Simulation summary

[DFT (r2SCAN)] In2AlP2Sb (Cm), on the lattice of In2AlP2As: calculated VBM–CBM gap = 0.88 eV
[hybrid DFT (HSE06)] tetragonal inverse spinel zinc germanate: calculated VBM–CBM gap = 3.74 eV [measured: Zn2GeO4 (R-3): band gap = 4.4 eV (powder, diffuse reflectance)]
[r2SCAN+U] FeGaRh2O6 (P-6m2): calculated VBM–CBM gap = 0.84 eV
[hybrid DFT (HSE06)] Cu2CdGeSe3S (Cm): calculated VBM–CBM gap = 1.02 eV